Simulation summary

## tetragonal Au1 Ta1 in P4/nmm, no. 129, under uniaxial strain of -1.2% in the [100] direction
EAM (force field) results
volume: 17.5 Å³/atom

## chalcopyrite magnesium germanium phosphide
HSEsol results
volume: 21.6 Å³/atom

## triclinic Mn1 S4 Sr1 Y1 in P-1, no. 2
DFT-r2SCAN results
volume: 23.4 Å³/atom

## Magnéli phase Ti9O17
r2SCAN+U results
volume: 10.6 Å³/atom
expt.: volume 10.53 Å³/atom (diffraction)

## tetragonal Au3 P1 Se4 in I-42m, no. 121
DFT-PBEsol results
volume: 24.0 Å³/atom

## VW6Mo5 in Immm
DFT-r2SCAN results
volume: 15.6 Å³/atom

## LaCuSb2 in P4/nmm
r2SCAN+rVV10 results
volume: 24.7 Å³/atom

## rhombohedral C2 Si1 Ti1 in R3m, no. 160
rev-vdW-DF2 results
volume: 11.7 Å³/atom

## orthorhombic Mg3 Pt2 Zr1 in Pmc21, no. 26
DFT-PBEsol results
volume: 18.4 Å³/atom

## orthorhombic Ba1 Fe1 O5 Sr2 in Immm, no. 71
PET-OMat-S (machine-learned potential) results
volume: 15.4 Å³/atom

## trigonal Mo4 Nb2 W3 in P-3m1, no. 164, (0001) plane strained biaxially by +1%
DFT-HSE06 results
volume: 16.2 Å³/atom

## PdSiTe2 in I-42d
HSE06+D3 results
volume: 25.8 Å³/atom

## rhombohedral Hf1 N3 W2 in R32, no. 155
PET-MAD-S 1.6 (machine-learned potential) results
volume: 10.6 Å³/atom

## tetragonal Pt4 Sc3 Zn1 in P4/mmm, no. 123
DFT-r2SCAN results
volume: 16.8 Å³/atom

## monoclinic Al2 Ba2 Si3 in C2/m, no. 12
DFT-r2SCAN results
volume: 27.0 Å³/atom

## tetragonal Hf4 Pd1 Pt1 in P4/mmm, no. 123, under uniaxial strain of -2.4% in the [001] direction
PET-OMAD-S (machine-learned potential) results
volume: 18.8 Å³/atom